crystal, space group, case, expt., theory, remark, result
CrPt6Sb, P4/mmm, -, -, DFT-r2SCAN, -, calculated Eg^SOC 0.00 eV
amorphous Al80P20 oxide, -, -, -, r2SCAN+rVV10, a learned potential made the glass, high-frequency dielectric constant 2.54; static permittivity εs 6.29
La2MgPt4Sb3, P-4m2, -, -, DFT-r2SCAN, -, Re εr at 633 nm wavelength 2.7; absorptive part ε2 of the complex permittivity for 633 nm light 15
MoCuFeAl, P4mm, -, -, DFT-HSE06, doubtful: it includes the strain energy of another functional's geometry, ΔEf 0.25 eV per atom
SrPdP6, C2/m, -, -, r2SCAN shifted to the HSE06 gap, -, refractive index at 589 nm for light polarized at 19° to a 2.66; principal refractive index at 589 nm (axis inclined 13° to c) 3.31; b-axis refractive index at 589 nm 3.61
CaCu8In3, R3m, -, -, DFT-r2SCAN, -, calcium 3d density of states at the Fermi energy per eV per calcium atom 0.53; copper 3d density of states at the Fermi energy per eV per copper atom 0.15; indium 5s density of states at the Fermi energy per eV per indium atom 0.066; indium 5p density of states at the Fermi energy per eV per indium atom 0.81
akimotoite (MgSiO3), R-3, Ni_Mg defect, -, r2SCAN with HSE06 band edges, -, number of unpaired electrons in the +2 charge state 0.00; number of unpaired electrons in the +1 charge state 1; number of unpaired electrons in the 0 charge state 2; number of unpaired electrons in the -1 charge state 1; number of unpaired electrons in the -2 charge state 0.00
D019 Co3Pt, -, -, -, DFT-r2SCAN, -, a 5.193 Å; unit-cell edge length c 4.109 Å; density ρ 12.87 g cm⁻³; avg. NN distance rNN 2.481 Å; shortest interatomic distance d_min 2.443 Å
Co7In, Fm-3m, at a pressure of 5 GPa, -, DFT-PBEsol, -, a 7.105 Å; density ρ 9.765 g cm⁻³; avg. NN distance rNN 2.512 Å; shortest In–neighbor distance in the first coordination shell 2.512 Å; maximum first-shell bond length around indium 2.512 Å; volumetric strain -2.347 %
YNi2Sn3, I4/mmm, -, -, DFT-r2SCAN, -, DOS at the Fermi level (SOC included) 0.47 per eV per atom
BaInN, C2/m, -, -, r2SCAN+rVV10, -, barium 5d density of states at the Fermi energy per eV per barium atom 0.26; indium 5s density of states at the Fermi energy per eV per indium atom 0.010; indium 5p density of states at the Fermi energy per eV per indium atom 0.25; nitrogen 2p density of states at the Fermi energy per eV per nitrogen atom 0.21
Cr5Si3B, P63/mcm, -, -, DFT-r2SCAN, -, plasma energy ħω_p 2.93 eV; root-mean-square Fermi velocity 2.44 ×10⁵ m/s; resistivity–mean free path product (ρλ) 15.3 ×10⁻¹⁶ Ω m²; lowest free-carrier plasma energy 2.25 eV; maximum plasma frequency 3.96 eV; resistivity–mean free path product along the best axis 8.56 ×10⁻¹⁶ Ω m²
zirconium disilicide/O-terminated diamond(110), -, -, -, r2SCAN with HSE06 band edges, this method failed its lab check, n-SBH 3.63 eV; p-SBH 1.67 eV
CrFeCoSn, F-43m, -, -, DFT-PBEsol, without LO-TO splitting, highest-frequency Γ mode without LO–TO splitting 247 cm-1
BiZrO4, P-1, -, -, r2SCANh, with spin-orbit coupling, E_compound − E_competing phases 53 meV per atom
LaCeTaN4, Cmcm, -, -, DFT-HSE06, -, calculated Eg 1.19 eV
Ti2Ga0.25Sn0.75C, P63/mmc, random mixed crystal, -, DFT-r2SCAN, -, mean nearest-neighbour Ti–Ga distance 2.90 Å; mean nearest-neighbour Ti–Sn distance 2.93 Å; average NN distance d(Ga–Ga) 3.07 Å; mean nearest-neighbour Ga–Sn distance 3.11 Å; average NN distance d(Sn–Sn) 3.16 Å
ZrGeSeS3, Cmc21, -, -, r2SCAN+rVV10, -, C44 10.9 GPa; C55 29.7 GPa; C66 17.2 GPa
CrSb2, Pnnm, -, "Debye temperature 291.1 K (single crystal, calorimetric, T^3 fit of low-temperature heat capacity)", PBE0, -, Debye temp. 291 K
Sc4SeS2, R-3m, dilute O solute on S's site, -, DFT-r2SCAN, with a chemical potential of -4.25 eV for the replaced atom, E_sol relative to the pure solute element -5.40 eV
NaRhS2, P-3m1, -, -, DFT-PBEsol, -, ΘD (elastic) 368.2 K
TlReTcO8, P-1, -, -, r2SCAN+rVV10, -, density ρ 5.71 g cm⁻³; E_coh per atom 5.07 eV per atom
Pt4S2Se5Te, P3m1, +1.5% (0001) biaxial strain, -, r2SCAN+D3(BJ), -, a 3.779 Å; unit-cell edge length c 20.16 Å; density ρ 9.107 g cm⁻³; avg. NN distance rNN 2.512 Å; shortest S–neighbor distance in the first coordination shell 2.458 Å; maximum first-shell bond length around sulfur 2.461 Å
TiB3, C2/m, -, -, DFT-r2SCAN, -, ΔEf -0.56 eV per atom
HfS2 on BiClTe, -, -, -, r2SCAN+rVV10, -, areal binding energy 12.40 meV/Å²; interface spacing 3.506 Å; interfacial dipole 0.076 eV
Nb2PS10, P21212, -, -, r2SCAN+rVV10, -, "∂Eg/∂p -133 meV/GPa; calculated derivative of the band gap with respect to ln V 1.66 eV; calculated direct band gap deformation potential ∂Eg,dir/∂ln V 1.51 eV; bulk modulus under hydrostatic loading 12.5 GPa"
Sn3GeTe4, R3m, "(11-20) surface, top layer a half layer of Sn2Te2, then SnGeTe2", -, r2SCAN+rVV10, -, isotropic surface stress f (tensile positive) 0.0 N/m
orthorhombic Cu3AsS4, -, "Mn_Cu defect, Wyckoff site 4b, x = 0.25, y = 0.33, z = 0.5, growth conditions minimizing the defect formation energy", -, r2SCAN with HSE06 band edges, further charges may be stable, formation energy at the VBM for charge state 0 2.80 eV
AgInGeS4, I-4, -, -, r2SCAN+rVV10, without LO-TO splitting, highest-frequency Γ mode without LO–TO splitting 393 cm-1
ZrO2, P42/nmc, Cu_Zr defect, -, r2SCAN with HSE06 band edges, -, 0–0 transition energy for electron capture starting from charge state -1 3.66 eV; lattice relaxation energy for electron capture by the -1 charge state 0.89 eV; average phonon energy for electron capture in charge state -1 54 meV; lower-bound estimate of the Huang–Rhys parameter S for electron trapping in charge state -1 16.5; classical energy barrier to non-radiative electron capture by the defect in charge state -1 2.18 eV; luminescence peak if a centre of charge -1 captures an electron radiatively 2.78 eV
LaPt5As, P4/mmm, -, -, DFT-HSE06, doubtful: it includes the strain energy of another functional's geometry, ΔEf -0.77 eV per atom
KVHSe2O7, P21/m, -, -, r2SCAN+U, -, Se 4p orbital occupancy per atom 2.1; occupied Se 4p band center relative to the valence band maximum -5.83 eV; O 2p orbital occupancy per atom 4.8; occupied O 2p band center relative to the valence band maximum -3.71 eV